First-principles data

Q: What does SevenNet-l3i5 (machine-learned potential) give for Ni12WMg3 (P4/mmm)?
A: The shear modulus (Hill average) is 60.70 GPa, the Young's modulus (Hill average) is 161.3 GPa, the elastic constant C11 is 207.8 GPa, the elastic constant C12 is 135.7 GPa, the elastic constant C13 is 130.3 GPa and the elastic constant C33 is 204.8 GPa.

Q: What does r²SCAN give for Ga2Ni (P4/mmm)?
A: The density is 7.348 g/cm³, the mean distance to the nearest neighbour is 2.445 Å, the lattice constant a is 4.098 Å, the lattice constant c is 2.666 Å and the mean distance from the Ni site to its 10 nearest neighbours is 2.489 Å.

Task: estimate the r²SCAN + SOC result for Fe2WV3 (P4/mmm).
Answer: spin magnetisation 0.23 T

Task: estimate the AMSET (on r²SCAN's bands) result for BaSbS2F (Pnma) (light: 638, lifetime: 1, gap: HSE06, bands: semilocal, shift: 0.8) (remark: with an input set by hand).
Answer: mobility of electrons in the cell 79.5 cm²/(V s) and mobility of holes in the cell 22.3 cm²/(V s)

Q: What does LDA give for SnPb2Si (R3m)?
A: The formation energy is 0.4 eV/atom.

Task: estimate the r²SCAN result for ordered MgSnAs1.5P0.5 (C2).
Answer: refractive indices for light polarised (along b) 2.996, refractive indices for light polarised (at θ = 23° from z and φ = 180° from x) 3.000 and refractive indices for light polarised (at θ = 67° from z and φ = 0° from x) 3.114

Q: What does r²SCAN give for Ga2CoTa3C (Fd-3m)?
A: The states at Fermi level with spin-orbit coupling is 0.36 per eV per atom.

Q: What does r²SCAN+rVV10 and r²SCAN give for Sn3SrCs4Se9 (R3)?
A: The elastic constant (C11) is 32.4 GPa, the elastic constant (C12) is 11.4 GPa, the elastic constant (C13) is 13.6 GPa, the elastic constant (C33) is 42.8 GPa, the elastic constant (C44) is 11.0 GPa and the elastic constant (C14) is -1.1 GPa.

Q: What does PBEsol give for GaCaGe (P63/mmc)?
A: The density is 4.70 g/cm³, the energy above competing phases is -30 meV/atom and the states at Fermi level is 0.23 per eV per atom.

Task: estimate the MACE-MPA-0 (machine-learned potential) result for La3SbBi2 (P-3m1) (remark: without LO-TO splitting).
Answer: highest zone-center phonon frequency 136 cm-1

Q: What does r²SCAN give for Hf2TaSi2 (P4/mbm)?
A: The mean interband ε2 from 800 to 2500 nm is 31.

Q: What does r²SCAN+rVV10 give for HfMnBa2Se5 (Cmc21)?
A: The field gradient Vzz (Mn) is 5.07 ×10²¹ V/m², the field gradient's asymmetry (Mn) is 0.49, the quadrupole coupling size (Mn) is 40.5 MHz, the highest NQR line (Mn) is 11.6 MHz, the field gradient Vzz (Hf) is -19.2 ×10²¹ V/m² and the field gradient's asymmetry (Hf) is 0.41.

Q: What does r²SCAN give for AgAu2O4 (I41/a) (at 300 K)?
A: The median free path (heat carriers) is 77 nm, the median speed (heat carriers) is 2.1 km/s and the median lifetime (heat carriers) is 37 ps.

Task: estimate the r²SCAN result for Ca2Cu3Sb (R-3m).
Answer: resistivity times mean free path, ρλ (along c) 10.79 10⁻¹⁶ Ω m²

Q: What does r²SCAN give for V4AuC2S (P-6m2)?
A: The electrons per atom (filled shells, V 3d) is 3.9, the band centre from the Fermi level (filled shells, V 3d) is -2.95 eV, the electrons per atom (filled shells, Au 5d) is 9.6, the band centre from the Fermi level (filled shells, Au 5d) is -4.71 eV, the electrons per atom (filled shells, C 2p) is 3.3 and the band centre from the Fermi level (filled shells, C 2p) is -4.69 eV.

Q: What does r²SCAN+U give for SrNi2(AsO4)2 (R-3)?
A: The volume is 12 Å³/atom.

Task: estimate the BEEF-vdW result for V2Ta2NiCo6 (P3m1).
Answer: formation energy -0.1 eV/atom

Task: estimate the r²SCAN result for CuSrGe2 (Cmcm).
Answer: absorption of a small sphere in water (400 to 700 nm) 20 μm²/μm³ and absorption of a small sphere in water (700 to 1350 nm) 7.8 μm²/μm³

Task: estimate the r²SCAN result for Ga2Sc (Cmmm).
Answer: mean Bader charge (Sc) 1.40 e and mean Bader charge (Ga) -0.70 e

Task: estimate the r²SCAN result for Cu in dilute solid solution in MoW2 (Cmcm).
Answer: heat of solution of Cu 1.28 eV, heat of solution of Cu at saturation 1.28 eV, change of volume by one atom of Cu -3.1 Å³ and excess of the heat at saturation over that from the element 0.00 eV

Task: estimate the r²SCAN result for Sn3In3Y10 (P-62m).
Answer: computed band gap 0.0 eV

Task: estimate the r²SCAN result for Au4Ag3Cu (I4/mmm).
Answer: mean Bader charge (Cu) 0.36 e, mean Bader charge (Ag) 0.21 e and mean Bader charge (Au) -0.25 e

Experimentally, Sr3SiO (Pnma) has an optical gap of 0.84 eV (from a Tauc plot for a direct gap, at room temperature, by diffuse reflectance, on a pressed powder).
Task: estimate the PBEsol0 result for cubic inverse perovskite Sr3SiO (remark: doubtful: the k-mesh, or the interpolation on it, may be too coarse).
Answer: computed band gap 0.8 eV

Task: estimate the r²SCAN result for RhMg2Cs2Sb3O12 (P-1).
Answer: computed band gap 1.8 eV

Task: estimate the PBEsol result for CoSi (Immm).
Answer: lowest optical phonon at the zone centre (negative if imaginary) 173.5 cm⁻¹

Task: estimate the r²SCAN result for orthorhombic InLaO3 (Pnma).
Answer: computed band gap 3.5 eV

Task: estimate the r²SCAN+DMFT at 600 K with a fixed double counting result for FeCoB2 (Pmn21) (double counting: fixed, bands: r2scan, kelvin: 600).
Answer: magnetic ions' share of the states at the poorer edge of the gap by DMFT, taken as 0 if there is no gap or a wide band sets it 0.00 %

Q: What does r²SCAN give for the (100) surface of ZnMn2S4 (Fd-3m) (ending in Zn over Mn2S2)?
A: The work function is 5.8 eV.

Task: estimate the r²SCAN+rVV10 with HSE06 band edges result for a vacancy on the Be sublattice in SnBeAg2Se4 (I-42m).
Answer: unpaired electrons (charge 0) 0.00, unpaired electrons (charge -1) 1 and unpaired electrons (charge -2) 0.00

Task: estimate the r²SCAN result for Pt3Sc2Si5 (Ibam).
Answer: states at the Fermi level per eV per atom of its element (Sc 3d) 0.44, states at the Fermi level per eV per atom of its element (Pt 5d) 0.13 and states at the Fermi level per eV per atom of its element (Si 3p) 0.17

Q: What does r²SCAN give for Na3Bi2MnS6 (C2/m)?
A: The mean Bader basin volume (Na) is 9.5 Å³, the mean Bader basin volume (Bi) is 21.5 Å³, the mean Bader basin volume (Mn) is 10.8 Å³ and the mean Bader basin volume (S) is 30.7 Å³.

Measurements on In2CdO4 (Fd-3m) find a = 9.165 Å (spinel).
Q: What does LDA give for spinel In2CdO4?
A: The lattice constant a is 9.092 Å.